DFT results

According to DFT-PBEsol, Sc2YAs3 [I4/mmm, tetragonal] has a cell volume per atom of 21.3 Å³/atom. At the r2SCAN+rVV10 level, InYBa2S5 [Cmc21, orthorhombic] shows a cell volume per atom of 26.5 Å³/atom. At the HSEsol+SOC level, Cu3Ag2Ta [P4mm, tetragonal] (at a pressure of 4 GPa) shows a cell volume per atom of 13.9 Å³/atom. At the DFT-r2SCAN level, Ta2SnC [P63/mmc] shows a cell volume per atom of 15.7 Å³/atom. At the r2SCAN+rVV10 level, Cs2Au2NpTe4 [C2/m] shows a cell volume per atom of 36.7 Å³/atom. As measured, In2S3 (R-3c) has a volume of 21.83 Å³/atom (diffraction). According to HSEsol, In2S3 (indium(III) sulfide) [R-3c, rhombohedral] has a cell volume per atom of 21.5 Å³/atom. According to DFT-r2SCAN, Cu3NbPo4 [P-43m, cubic] has a cell volume per atom of 28.3 Å³/atom. According to DFT-PBEsol, InCu5 [C2/m, monoclinic] ((001)-plane biaxial strain: -1.5%) has a cell volume per atom of 12.6 Å³/atom. At the HSE06+D3 level, ordered Sn0.5Ge0.5SSe [P1, triclinic] shows a cell volume per atom of 23.3 Å³/atom. At the DFT-r2SCAN level, WNb3 [Pm-3n, cubic] shows a cell volume per atom of 17.8 Å³/atom. In experiments on MnO2 (P42/mnm), the volume is 9.25 Å³/atom (diffraction). At the DFT-PBEsol level, MnO2 (manganese dioxide) [Pnnm, orthorhombic] shows a cell volume per atom of 9.0 Å³/atom. At the OFR2 level, IrSrGe2 [R-3m, rhombohedral] shows a cell volume per atom of 20.8 Å³/atom. At the DFT-PBEsol level, Na4Cs4PoTe3 [I4mm, tetragonal] shows a cell volume per atom of 39.7 Å³/atom. According to DFT-r2SCAN, a randomly substituted solid solution of V0.75Nb0.25B2 [P6/mmm, hexagonal] has a cell volume per atom of 8.2 Å³/atom. At the r2SCAN+rVV10 level, Sr3TaSb3O [Pnma] shows a cell volume per atom of 32.2 Å³/atom. As measured, AgAlS2 (P3m1) has a volume of 18.14 Å³/atom (diffraction). At the DFT-r2SCAN level, AgAlS2 (silver aluminium sulfide) [R-3m, rhombohedral] shows a cell volume per atom of 19.7 Å³/atom. As measured, MoO2 (P21/c) has a volume of 10.96 Å³/atom (diffraction). At the optB88-vdW level, MoO2 (molybdenum dioxide) [R3m, rhombohedral] shows a cell volume per atom of 11.4 Å³/atom. According to PET-MAD-S 1.6 (machine-learned potential), Al2GaPAs2 [I-4m2, tetragonal] (under uniaxial strain of -1% in the [001] direction) has a cell volume per atom of 22.0 Å³/atom. At the PET-MAD-S 1.6 (machine-learned potential) level, Hf2CN [Pnnm] shows a cell volume per atom of 12.0 Å³/atom. According to DFT-r2SCAN, a randomly substituted solid solution of Ti3Al0.25In0.75C [Pm-3m, cubic] has a cell volume per atom of 15.0 Å³/atom. In the lab, FeP4 (C2221) shows a volume of 14.13 Å³/atom (diffraction). At the DFT-r2SCAN level, FeP4 (iron tetraphosphide) [C2/c, monoclinic] shows a cell volume per atom of 14.5 Å³/atom. At the DFT-r2SCAN level, Cd2WNbN4 [P-6m2] (at 2.5 GPa) shows a cell volume per atom of 11.6 Å³/atom. According to DFT-HSE06, Li2GeMoN4 [I-4, tetragonal] has a cell volume per atom of 11.8 Å³/atom. At the DFT-HSE06 level, SnRh3 [I4/mmm, tetragonal] shows a cell volume per atom of 14.9 Å³/atom.